First-principles data

cadmium diarsenide in I4122; r2SCAN+D4; density 5.81 g/cm³; energy above competing phases -26 meV/atom [expt.: density = 5.8 g/cm³ (directly measured)]
Ga3N2As in I-4m2; PBE+D3; calculated band gap 0.00 eV
GeSSe in Pc; DFT (PBEsol); volume 25.1 Å³ per atom
CaSc3O5 in Cmcm; DFT (PBE); net magnetic moment 0.00 μB per atom
SrMgSi in P-6m2; DFT (r2SCAN) (remark: without LO-TO splitting); highest zone-center phonon frequency 340 cm⁻¹
CrB-type nickel monoboride, at 9 gigapascals; DFT (PBEsol); lattice constant a 2.855 Å; lattice constant b 7.249 Å; lattice constant c 2.941 Å; density 7.584 g/cm³; mean distance to the nearest neighbour 1.918 Å; shortest distance from Ni to its first shell of neighbours 2.060 Å [expt.: NiB (Cmcm): a = 2.925, b = 7.396, c = 2.966 Å (diffraction, on the paper's own axes); NiB (CrB type, Cmcm) at ambient pressure: density = 7.13 g/cm³]
KPdH2 in P4/mmm; DFT (r2SCAN); density 4.34 g/cm³; energy above competing phases 39 meV/atom; cohesive energy 2.68 eV/atom; states at Fermi level 0.11 per eV per atom
AgHgNO3 in Cm; r2SCAN+D4; calculated least direct gap 1.47 eV
RbAlSe2 in C2/c; DD-r2SCANH with spin-orbit coupling; excess of the least direct gap over the band gap by DD-r2SCANH 0.05 eV
ZrO2 in P42/nmc, +2% biaxial strain in the (001) plane; GW (G0W0@PBE); calculated band gap 5.08 eV [expt.: unstrained ZrO2 (tetragonal, P42/nmc): band gap = 5.8 eV]
Zn2FeOCl5 in Pmm2; r2SCAN+U+rVV10; largest atomic moment 3.84 μB; magnetisation 0.00 T; lead of parallel spins over the best other order -141 meV per magnetic atom
magnesium germanium nitride in P3m1, point defect In_Ge, (0001) biaxial strain ε_∥ = +2% (ordered-cell indexing), 1 of 9 sublattice sites; DFT (PBE); calculated gap between filled and empty levels 0.000 eV
Ba5HgSb3 in P63/mcm; DFT (r2SCAN); volume 39.8 Å³ per atom
Os2HfSn in Fm-3m; DFT (r2SCAN); formation energy -0.34 eV per atom
Pb2MgSSe2 in Immm, +3% biaxial strain in the (010) plane; DFT (PBEsol); longest distance from Se to its first shell of neighbours 3.247 Å; strain normal to the (010) plane -0.767 %
Sc2TaVAl2As2 in Pm, (1+1) SL; optB86b-vdW; density of states within about 0.4 eV of the Fermi level 0.470 states/eV per atom
Rb2Co2O5 in R-3m; r2SCAN+U; largest atomic moment 2.75 μB; magnetisation 0.00 T; lead of parallel spins over the best other order -464.4 meV per magnetic atom
PtPb2 in I4/mcm; DFT (r2SCAN); shear modulus 15 GPa; Young's modulus 43 GPa
RbCu4TeS2 in P4/mmm; DFT (r2SCAN); density 5.53 g/cm³; cohesive energy 3.50 eV/atom; states at Fermi level 0.38 per eV per atom
rocksalt tantalum carbide in Fm-3m, biaxially strained by +0.8% in the (001) plane; DFT (PBEsol); lowest optical phonon at the zone centre (negative if imaginary) 534.9 cm⁻¹; resistivity from phonons at 300 K (in the basal plane) 17.21 μΩ cm; resistivity from phonons at 300 K (along c) 14.76 μΩ cm; electron-phonon coupling constant λ 0.804; electrons' mean free path at 300 K 4.409 nm [expt.: unstrained TaC (Fm-3m): resistivity = 25 μΩ cm (295 K, handbook value); unstrained TaC (fcc, Fm-3m): resistivity = 30 μΩ cm (293 K); unstrained TaC (rock salt, Fm-3m): electron–phonon coupling constant = 0.65 (powder, by McMillan's formula, specific heat and Tc with McMillan formula)]
U3Pt7 in I4/mmm; DFT (r2SCAN); calculated band gap 0.00 eV
Zr2NbCN2 in I4mm; PET-OMAD-S (machine-learned potential); lowest optical phonon at the zone centre (negative if imaginary) 155.0 cm⁻¹
Ag2Cr3NbS8 in C2; DFT (r2SCAN); calculated band gap 0.17 eV
RuIrCuAl in P4mm; PET-OMat-S (machine-learned potential) (remark: without LO-TO splitting); highest zone-center phonon frequency 312 cm⁻¹